Within PET-OMat-S (machine-learned potential), RbRhS2 (No. 166) is found to have a lowest ω_opt(Γ) (< 0 if imaginary) of 75.31 1/cm. In the lab, unstrained SiC (6-layer polytype, P63mc) shows a size of the birefringence of 0.043 (at 589 nm, Thibault's sodium-light value). In the lab, unstrained SiC (F-43m) shows an electronic permittivity of 6.52. In the lab, unstrained SiC (phase not stated) shows a refractive index of 2.65 (visible). Within DFT (PBEsol), 33R-silicon carbide (under biaxial strain of -1.5% in the (0001) plane) is found to have a lowest ω_opt(Γ) (< 0 if imaginary) of 81.66 1/cm, a direction-averaged optical dielectric constant of 7.131, an orientationally averaged refractive index in the long-wavelength limit of 2.670 and a birefringence (ne − no) of 0.074. Within DFT (PBEsol), RbCuCl2 (No. 129) is found to have a lowest ω_opt(Γ) (< 0 if imaginary) of 30.72 1/cm, a direction-averaged optical dielectric constant of 3.586 and an orientationally averaged refractive index in the long-wavelength limit of 1.894. Within SevenNet-l3i5+D3(BJ) (machine-learned potential), HgIn4As4Se (No. 160) (using the HgIn4As4S cell parameters) is found to have a lowest ω_opt(Γ) (< 0 if imaginary) of 20.73 1/cm. Zr6PtSb2 (No. 189) (under biaxial strain of +3.6% in the (11-20) plane) was studied in SevenNet-l3i5 (machine-learned potential), where its lowest ω_opt(Γ) (< 0 if imaginary) equals 51.12 1/cm. alpha-PbO2-type tin dioxide (No. 60) was studied in DFT (r2SCAN), where its lowest ω_opt(Γ) (< 0 if imaginary) equals 144.4 1/cm. KNaMg2As2 (P4mm) was studied in DFT (PBEsol), where its lowest ω_opt(Γ) (< 0 if imaginary) equals 86.84 1/cm. Within DFT (PBEsol), ZrNbSn2Sb2 (No. 99) (using the ZrNbGe2Sb2 cell parameters) is found to have a lowest ω_opt(Γ) (< 0 if imaginary) of 96.20 1/cm.